crystal & symmetry & system & functional & remark & result & observed \\
\hline
hexagonal TiCoSi & P-62m & - & PBEsol+DMFT & - & γ 7.473 mJ/(mol K²) & - \\
tetragonal TaTiNi2 & P4/mmm & - & PBEsol+DMFT & - & γ 16.024 mJ/(mol K²) & - \\
orthorhombic FePd14Au & Amm2 & - & DFT-r2SCAN & - & energy above the convex hull 35 meV atom⁻¹; cohesive energy (E_coh) 4.13 eV atom⁻¹; DOS at E_F 1.02 per eV per atom; bare Sommerfeld coefficient 38.4 mJ/(mol K²); crystallographic density D_x 12.06 g/cm^3; DFT+SOC formation energy -0.040 eV atom⁻¹ & - \\
monoclinic Ni2ZnP2 & C2/m & - & DFT-r2SCAN & - & energy above the convex hull 99 meV atom⁻¹; cohesive energy (E_coh) 3.84 eV atom⁻¹; DOS at E_F 0.40 per eV per atom; bare Sommerfeld coefficient 4.75 mJ/(mol K²); crystallographic density D_x 6.27 g/cm^3 & - \\
orthorhombic PdTe2 (palladium ditelluride) & Pnnm & - & PBEsol+DMFT & - & γ 2.994 mJ/(mol K²) & PdTe2 (P-3m1): Sommerfeld coefficient 6 mJ/(mol K²) (from 0.4 to 3 K, from the normal state's heat capacity, on a single crystal) \\
chalcopyrite copper aluminum sulfide (CuAlS2) & - & - & DFT-r2SCAN & - & lattice vibrational entropy at 50 K 10.0 J/(mol K); lattice vibrational entropy at 100 K 32.0 J/(mol K); lattice vibrational entropy at 200 K 73.6 J/(mol K); lattice vibrational entropy at 298 K 106.0 J/(mol K); lattice vibrational entropy at 600 K 170.4 J/(mol K); lattice vibrational entropy at 1000 K 220.0 J/(mol K) & - \\
NbIr3 & P63/mmc & - & PBEsol+DMFT & - & γ 3.356 mJ/(mol K²) & - \\
orthorhombic AgAlP2S6 & Fdd2 & - & DFT-r2SCAN & - & lattice vibrational entropy at 50 K 42 J/(mol K); lattice vibrational entropy at 100 K 101 J/(mol K); lattice vibrational entropy at 200 K 205 J/(mol K); lattice vibrational entropy at 298 K 284 J/(mol K); lattice vibrational entropy at 600 K 442 J/(mol K); lattice vibrational entropy at 1000 K 566 J/(mol K) & - \\
tetragonal ZrNiIr2 & P4/mmm & - & DFT-r2SCAN & - & energy above the convex hull 19 meV atom⁻¹; cohesive energy (E_coh) 6.81 eV atom⁻¹; DOS at E_F 0.70 per eV per atom; bare Sommerfeld coefficient 6.60 mJ/(mol K²); crystallographic density D_x 15.08 g/cm^3; DFT+SOC formation energy -0.659 eV atom⁻¹ & - \\
triclinic Li3BP2O8 & P-1 & - & DFT-r2SCAN & - & lattice vibrational entropy at 50 K 8 J/(mol K); lattice vibrational entropy at 100 K 35 J/(mol K); lattice vibrational entropy at 200 K 111 J/(mol K); lattice vibrational entropy at 298 K 183 J/(mol K); lattice vibrational entropy at 600 K 363 J/(mol K); lattice vibrational entropy at 1000 K 522 J/(mol K) & - \\
Zr2IrP & P21/m & - & DFT-r2SCAN & - & energy above the convex hull 67 meV atom⁻¹; cohesive energy (E_coh) 6.67 eV atom⁻¹; DOS at E_F 0.60 per eV per atom; bare Sommerfeld coefficient 5.68 mJ/(mol K²); crystallographic density D_x 9.26 g/cm^3; DFT+SOC formation energy -1.199 eV atom⁻¹ & - \\
rhombohedral Co2Sb3(10-11) slab & R-3c & film thickness 5.2 Å & PBEsol+DMFT & - & γ 29.080 mJ/(mol K²) & - \\
Co2Al9 alloyed with Sn at 9 of 18 Al positions & - & - & DFT-r2SCAN & it fails the test of stability & ΔV/V on formation from the elements -6.96 %; formation energy relative to the pure elements -0.0420 eV/atom; energy relative to competing phases 0.2120 eV/atom & - \\
orthorhombic CoSi (cobalt monosilicide) & Pnma & - & PBEsol+DMFT & - & γ 4.668 mJ/(mol K²) & CoSi (P213): Sommerfeld coefficient 1 mJ/(mol K²) (at a low temperature, from the heat capacity, on a single crystal) \\
monoclinic ZrTiSe3Te & Cm & pressure: 4.5 GPa & PBEsol+DMFT & - & γ 2.970 mJ/(mol K²) & - \\
tetragonal Sr2Au3Zn4In & P-4m2 & - & DFT-r2SCAN & - & energy above the convex hull 16 meV atom⁻¹; cohesive energy (E_coh) 2.73 eV atom⁻¹; DOS at E_F 0.48 per eV per atom; bare Sommerfeld coefficient 11.3 mJ/(mol K²); crystallographic density D_x 8.77 g/cm^3; DFT+SOC formation energy -0.525 eV atom⁻¹ & - \\
monoclinic Sr6IrAu & C2/m & - & r²SCAN+rVV10 & - & energy above the convex hull 29 meV atom⁻¹; cohesive energy (E_coh) 3.16 eV atom⁻¹; DOS at E_F 0.67 per eV per atom; bare Sommerfeld coefficient 12.56 mJ/(mol K²); crystallographic density D_x 4.42 g/cm^3; DFT+SOC formation energy -0.259 eV atom⁻¹ & - \\
cubic CrGa4 & Im-3m & - & DFT-r2SCAN & - & lattice vibrational entropy at 50 K 14.0 J/(mol K); lattice vibrational entropy at 100 K 50.5 J/(mol K); lattice vibrational entropy at 200 K 113.5 J/(mol K); lattice vibrational entropy at 298 K 157.5 J/(mol K); lattice vibrational entropy at 600 K 241.0 J/(mol K); lattice vibrational entropy at 1000 K 304.0 J/(mol K) & - \\
NiSc2O5 & C2/m & - & PET-MAD, harmonic, on a structure that the potential relaxed and DFT didn't & - & upper edge divided by lower edge of the lowest-frequency gap in the phonon spectrum computed with a machine-learning force field (1 without a gap) 1; ZPE (MLIP) 75.6 meV atom⁻¹; S_vib (298 K, MLIP) 116.0 J/(mol K) & - \\
Ag2PtPd & P4/mmm & - & DFT-PBEsol & - & lowest zone-centre optic mode frequency (negative when imaginary) 75.97 cm^-1; average linear thermal expansion coefficient at 300 K 12.17 ppm/°C; Grüneisen γ(300 K) 2.426; constant-pressure heat capacity at 300 K 100.56 J/(mol K); standard entropy at 298.15 K 156.64 J/(mol K) & - \\
orthorhombic MnAg2Au & Pmm2 & - & DFT-r2SCAN & - & energy above the convex hull 82 meV atom⁻¹; cohesive energy (E_coh) 3.19 eV atom⁻¹; DOS at E_F 0.34 per eV per atom; bare Sommerfeld coefficient 3.24 mJ/(mol K²); crystallographic density D_x 11.41 g/cm^3; DFT+SOC formation energy -0.095 eV atom⁻¹ & - \\
trigonal Hf4Ga2CN & P-3m1 & - & DFT-r2SCAN & - & energy above the convex hull 56 meV atom⁻¹; cohesive energy (E_coh) 6.47 eV atom⁻¹; DOS at E_F 0.33 per eV per atom; bare Sommerfeld coefficient 6.24 mJ/(mol K²); crystallographic density D_x 11.56 g/cm^3; DFT+SOC formation energy -1.031 eV atom⁻¹ & - \\
monoclinic BaTiO3 (barium titanium oxide) & C2/c & - & DFT-r2SCAN & - & molar heat capacity at constant volume at 50 K 22.0 J/(mol K); molar heat capacity at constant volume at 100 K 48.0 J/(mol K); molar heat capacity at constant volume at 200 K 81.5 J/(mol K); molar heat capacity at constant volume at 298 K 99.0 J/(mol K); molar heat capacity at constant volume at 600 K 116.5 J/(mol K); molar heat capacity at constant volume at 1000 K 121.5 J/(mol K) & BaTiO3 (P4mm): heat capacity 100 J/(mol K) \\
cubic WMo & Fd-3m & - & PBEsol+DMFT & - & γ 2.544 mJ/(mol K²) & - \\
amorphous In14Ag9As5Se72 & - & - & r²SCAN+rVV10 & a learned potential made the glass & vibrational entropy S_vib at 300 K 5.28 k_B per atom; ZPE 23.1 meV atom⁻¹ & - \\
hexagonal MoZrN2 & P-6m2 & - & PBEsol+DMFT & - & γ 4.348 mJ/(mol K²) & - \\
MgAg3Ga3 & R-3 & - & DFT-r2SCAN & - & energy above the convex hull 51 meV atom⁻¹; cohesive energy (E_coh) 2.72 eV atom⁻¹; DOS at E_F 0.22 per eV per atom; bare Sommerfeld coefficient 3.64 mJ/(mol K²); crystallographic density D_x 6.94 g/cm^3 & - \\
hexagonal Pm3Er & P63/mmc & - & PBEsol, quasi-harmonic to first order, at constant pressure, with the electrons' part, if any & - & heat capacity at constant pressure at 300 K by PBEsol 103.6 J/(mol K) & - \\
monoclinic HI (hydrogen iodide) & C2/c & - & r²SCAN+rVV10 & - & lattice vibrational entropy at 50 K 22.4 J/(mol K); lattice vibrational entropy at 100 K 39.4 J/(mol K); lattice vibrational entropy at 200 K 61.2 J/(mol K); lattice vibrational entropy at 298 K 76.0 J/(mol K); lattice vibrational entropy at 600 K 104.0 J/(mol K); lattice vibrational entropy at 1000 K 126.4 J/(mol K) & - \\
orthorhombic Zr2CoPt & Amm2 & - & DFT-r2SCAN & - & energy above the convex hull 72 meV atom⁻¹; cohesive energy (E_coh) 6.14 eV atom⁻¹; DOS at E_F 0.68 per eV per atom; bare Sommerfeld coefficient 6.36 mJ/(mol K²); crystallographic density D_x 10.13 g/cm^3; DFT+SOC formation energy -0.690 eV atom⁻¹ & - \\
orthorhombic ErSnGe & Cmcm & - & DFT-r2SCAN & 4f levels left out & energy above the convex hull 0.0 meV atom⁻¹; DOS at E_F 0.39 per eV per atom; bare Sommerfeld coefficient 2.76 mJ/(mol K²); crystallographic density D_x 8.60 g/cm^3; DFT+SOC formation energy -0.649 eV atom⁻¹ & - \\
La3In5O12 & Ia-3d & - & DFT-r2SCAN & - & lattice vibrational entropy at 50 K 38 J/(mol K); lattice vibrational entropy at 100 K 134 J/(mol K); lattice vibrational entropy at 200 K 322 J/(mol K); lattice vibrational entropy at 298 K 472 J/(mol K); lattice vibrational entropy at 600 K 784 J/(mol K); lattice vibrational entropy at 1000 K 1030 J/(mol K) & - \\